Computed values

SrGeV2O8 (P-3) by r2SCAN => conduction-band effective mass 2.86 m0
calcium vanadium oxide (CaV2O4) (C222_1) by HSE06 => highest V on-site moment magnitude within atom-centered spheres 1.47 Bohr magnetons; vs expt.: CaV2O4 (monoclinic distorted CaFe2O4-type, P21/c): ordered moment 1.01 μB (single crystal, for V, 6 K, single-crystal neutron diffraction)
yttrium tungsten nitride (YWN2) (P-1) by r²SCAN+rVV10 => magnetic moment per atom 0.0 μB per atom
FeNi4Cu2 intermetallic (C2/m) by r2SCAN => Fe-site Vzz 1.28 ×10²¹ V/m², η of the EFG at Fe 0.25, Cu-site Vzz -0.56 ×10²¹ V/m², η of the EFG at Cu 0.71, Cu quadrupolar coupling constant CQ (absolute value) 2.97 MHz, highest-frequency Cu NQR line 1.60 MHz
niobium cobalt indium antimonide (Nb2Co2InSb) (I-42d), conduction electrons by HSE06+SOC => S (900 K, doping 1e+18 cm⁻³) -364 μV/K, S (900 K, doping 1e+19 cm⁻³) -523 μV/K, S (900 K, doping 1e+20 cm⁻³) -334 μV/K, S (900 K, doping 1e+21 cm⁻³) -155 μV/K
hexagonal MoSe2(0001) on a rhombohedral InF3(01-12) substrate by r²SCAN+rVV10 => ideal work of separation 0.313 J/m^2, shortest interfacial contact distance 3.03 Å, interface dipole -0.339 eV
calcium iron indium oxide (CaFeIn3O4) (Cm) by r2SCAN => density ρ 6.53 g/cm³, energy relative to competing phases 72 meV/atom, atomization energy per atom 4.50 eV per atom, DOS(EF) 0.12 per eV per atom
rubidium yttrium osmium oxide (Rb2YOsO6) (Fm-3m) by r2SCAN => real dielectric function ε1(633 nm) 6.0, imaginary dielectric function ε2(633 nm) 0.36
strontium yttrium uranium phosphide (Sr3Y2UP6) (C2/m) by r²SCAN+rVV10 => average partial charge on strontium by Bader partitioning 1.42 e, average partial charge on yttrium by Bader partitioning 1.87 e, average partial charge on uranium by Bader partitioning 1.85 e, average partial charge on phosphorus by Bader partitioning -1.64 e
calcium chromium fluoride (CaCrF5) (C2/c), (11-2) facet, outermost layer F, subsurface F, F and Ca2Cr2F4 by r²SCAN+U => ESS − EV (filled surface states) 0.63 eV, lowest empty surface level below the bottom of the conduction band 0.91 eV, isotropic surface stress f (tensile positive) 0.7 N/m
gadolinium scandium sulfide (GdScS3) (Pnma) by HSE06 => calculated bandgap 1.1 eV; vs expt.: band gap 2.1 eV (optical band gap)
scandium selenide (Sc2Se3) (Fddd) by r2SCAN => calculated bandgap 1.0 eV; vs expt.: band gap 2.13 eV
ZrMn2O6 (P-31m), at 10 GPa by HSE06 (remark: not the ground state) => V/N 10 Å3/atom
TiNbPdAu intermetallic (P4mm) by r2SCAN => stiffness matrix element C11 234 GPa, stiffness matrix element C12 163 GPa, stiffness matrix element C13 143 GPa, stiffness matrix element C33 244 GPa, stiffness matrix element C44 104 GPa, stiffness matrix element C66 103 GPa
LaZrAu2Ga2 intermetallic (P-6m2) by r2SCAN => lanthanum site moment 0.13 Bohr magnetons, zirconium site moment 0.18 Bohr magnetons
lithium thulium yttrium telluride (Li4TmY3Te8) (R-3m) by r²SCAN+rVV10 => V/N 28 Å3/atom
BiTeSe (C2/m) by r²SCAN+rVV10 => electron effective mass along the c axis 0.049 m0, electron effective mass me* along the b direction 3.0 m0, effective mass of electrons normal to the (100) plane 9.4 m0
2H-SnS2 (P-3m1) by r²SCAN+rVV10 => density ρ 4.39 g/cm³, energy relative to competing phases -86 meV/atom, atomization energy per atom 3.73 eV per atom; vs expt.: density 4.5 g/cm³ (288 to 298 K), cohesive energy 3.49 eV per atom (heats of formation)
beta-DyAl3 (R-3m) by r2SCAN => plasma energy 3.93 eV, RMS Fermi velocity 6.60 ×10⁵ m/s, ρ0λ product 22.4 ×10⁻¹⁶ Ω m², ħω_p,min 3.84 eV, maximum plasma frequency 4.10 eV, ρ0λ along the best axis 21.1 ×10⁻¹⁶ Ω m²
Li2Ni3AsO8 (R-3), at 300 K by r²SCAN+U => κL along a 21 W/(m·K), κL along b 21 W/(m·K), lattice thermal conductivity along [001] 26 W/(m·K)
SrPtWO6 (P312) by r²SCAN shifted to the HSE06 gap+SOC => refractive index at 589 nm (E ⊥ c) 2.36, nc(589 nm) 2.07
neodymium nickel oxide (Nd4Ni3O8) (I4/mmm), (101) facet, outermost layer half a layer of O, subsurface Nd, O, Nd, O and NiO, from the bulk band edges by r²SCAN+U (remark: 4f levels left out) => surface ionisation energy 3.6 eV
ScHfRhZn intermetallic (P4mm) by MN15-L (remark: doubtful) => density of electronic states g(E) within roughly 0.2 eV on either side of the Fermi level 0.759 states/eV per atom, mean carrier speed at the Fermi energy 3.128 10⁵ m/s
yttrium rhodium boride (YRh2B) (Cmcm) by r2SCAN (remark: elastically unstable) => stiffness matrix element C44 -4.4 GPa, stiffness matrix element C55 104 GPa, stiffness matrix element C66 11.6 GPa
Rb3CePa2O9 (P-3m1) by r2SCAN => V/N 17 Å3/atom
SiP (R-3m), at 3 GPa by r²SCAN+D3(BJ) (remark: without LO-TO splitting) => highest optical phonon frequency at Γ 578 cm⁻¹; vs expt.: SiP (Cmc21) at ambient pressure: highest zone-centre phonon 554 cm⁻¹ (polarised Raman)
hexagonal Dy(0001) on a zircon-type HfSiO4(100) substrate by r²SCAN+rVV10 (remark: this method failed a lab check: work of separation) => ideal work of separation 1.88 J/m^2
lithium dysprosium holmium telluride (Li4Dy3HoTe8) (R-3m) by r²SCAN+rVV10 => shortest Li–Te distance 3.02 Å, shortest Dy–Te distance 3.06 Å, shortest Ho–Te distance 3.06 Å
cesium bismuth oxide (CsBiO2) (C2/c) by r2SCAN => energy above the hull (EAH) 0.0 meV/atom, atomization energy per atom 3.62 eV per atom, density ρ 6.32 g/cm³, SOC-corrected formation energy -1.366 eV per atom
Co6RhPt intermetallic (P4/mmm), (113) facet by r2SCAN => surface formation energy 2.3 J/m^2
α-Na2S2 by r2SCAN => G 15.4 GPa, Young's modulus 39.3 GPa, Poisson's ratio 0.28, density ρ 2.05 g/cm³, inverse volume compressibility 29.8 GPa, universal anisotropic index 0.78; vs expt.: density 2.01 g/cm³ (α, Na2O2 type)
Zn3S2Te (P3m1) by r2SCAN => unit-cell parameter a 3.987 Å, unit-cell edge length c 9.773 Å